For hydrogen (H), the ionization energy is 13.60 eV. Helium (He)'s ionization energy is 24.59 eV. For lithium (Li), the ionization energy is 5.39 eV. In the gas phase, beryllium (Be) has an ionization energy of 9.32 eV as a free atom. The element boron (B) has an ionization energy of 8.30 eV. What is the ionization energy of carbon (C)? It is 11.26 eV. The ionization energy of the nitrogen (N) atom is 14.53 eV. For oxygen (O), the ionization energy is 13.62 eV. The element fluorine (F) has an ionization energy of 17.42 eV. What is the ionization energy of neon (Ne)? It is 21.56 eV.